DFT results

Task: estimate the PBEsol+DMFT result for a (001)-oriented surface of Sc₂Ti₂CBi₂ (I4/mmm, tetragonal) (d_slab = 7.4 Å).
Answer: electronic heat capacity coefficient γ 15.421 mJ/(mol K²)

Task: estimate the r2SCAN result for CoRh₃As₄ (Pm, monoclinic).
Answer: energy above hull 57 meV/atom, cohesive energy 4.50 eV/atom, states at Fermi level 0.29 per eV per atom, unenhanced Sommerfeld coefficient 5.44 mJ/(mol K²) and density 9.15 g/cm³

Experimentally, NbGe2 (P6222) has a Sommerfeld coefficient of 7.35 mJ/(mol K²) (by heat capacity, on a single crystal) and a density of 8.2 g/cm³ (CrSi2 type, x-ray density).
Q: What does r2SCAN give for NbGe₂ (P6₂22, hexagonal)?
A: The energy above hull is 0.0 meV/atom, the cohesive energy is 5.06 eV/atom, the states at Fermi level is 0.47 per eV per atom, the unenhanced Sommerfeld coefficient is 3.33 mJ/(mol K²) and the density is 8.15 g/cm³.

Q: What does PBEsol+DMFT give for NbCo3NiAg (Cc)?
A: The electronic heat capacity coefficient γ is 32.652 mJ/(mol K²).